* orthorhombic zirconium nickel silicide ZrNiSi [Pnma, no. 62], p-type carriers: r2SCAN + SOC (remark: The undoped crystal's own electrons and holes change the coefficient by 10 μV/K or more up to 10²¹ per cm³ at 300 K, up to 10²¹ at 600 K and up to 10²¹ at 900 K, and the second set's often at heavier doping and lower temperature too. Those values, of which some even have their sign reversed, hang on the overlap, and on giving electrons and holes the same relaxation time. HSE06 gives these bands no gap) peak relaxation-time-normalized power factor at 300 K 2.9 ×10¹⁰ W/(m K² s), peak relaxation-time-normalized power factor at 600 K 0.82 ×10¹⁰ W/(m K² s)
* triclinic O₂₆S₄Te₄Tm₄ [P1̄, no. 2]: r²SCAN effective mass of holes along c* 4.5 m_0, valence-band hole effective mass at an angle of 6° to a 7.2 m_0, hole effective mass at 6° from the normal to the ac plane 16 m_0
* Zr2Zn2Sn [P-62m]: r²SCAN cell volume per atom 19 Å^3/atom
* trigonal strontium magnesium chromium oxide SrMgCr₂O₈ [P3̄m1, no. 164]: r²SCAN ΔHf -2.4 eV atom⁻¹
* orthorhombic Ag₂CrO₄: r²SCAN mean force-constant self-term for Ag 58 N/m, mean force-constant self-term for Cr 868 N/m, mean force-constant self-term for O 226 N/m
* trigonal Ir₂Co₃Ag intermetallic [P3m1, no. 156]: OFR2 cell volume per atom 13 Å^3/atom
* tetragonal MgGa₂Sn₂ intermetallic [P4/mbm, no. 127]: r²SCAN Ga 4s partial density of states at the Fermi level per eV per Ga atom 0.086, Ga 4p partial density of states at the Fermi level per eV per Ga atom 0.32, Sn 5s partial density of states at the Fermi level per eV per Sn atom 0.082, Sn 5p partial density of states at the Fermi level per eV per Sn atom 0.41
* U4PdPt3Au16 [P-43m]: PBEsol density ρ 17.94 g cm⁻³, average nearest-neighbor distance ⟨dNN⟩ 2.840 Å, length of lattice vector a 7.628 Å, mean bond length at the Pd site for 16-fold coordination 3.197 Å, mean bond length at the Pt site for 16-fold coordination 3.197 Å
* orthorhombic YRh₂Bi₂ intermetallic [Pmmn, no. 59]: r²SCAN Bi 6p electron count per atom (filled states) 3.2, mean energy of the filled bismuth 6p states measured from the Fermi level -3.58 eV
* cubic terbium titanium oxide Tb₂Ti₂O₇ [Fd3̄m, no. 227]: r²SCAN bulk modulus 207 GPa; vs measured: bulk modulus 206.3 GPa (single crystal, 300 K, resonant ultrasound spectroscopy)
* triclinic InPS₃Se [P1, no. 1], temperature: 600 K: r2SCAN+rVV10 κ_lat 1.4 W/m·K, lattice thermal conductivity without isotope scattering 1.4 W/m·K, κph with boundary scattering for 100 nm grains 1.1 W/m·K, lattice thermal diffusivity (D_lat) 0.88 mm²/s, isochoric heat capacity per unit volume 1.60 MJ/(m³ K), heat-capacity-weighted anharmonic linewidth (% of frequency) 3.3
* Ir(111) on Hf-ended SrHfO3(010) (orthorhombic perovskite structure): r2SCAN+rVV10 (remark: this method failed a lab check: a work of adhesion's change between two substrates) interfacial cleavage energy 1.57 J/m2, adhesion work (no more than twice the surface energy of the metal) 1.57 J/m2, Young contact angle θY 117 degrees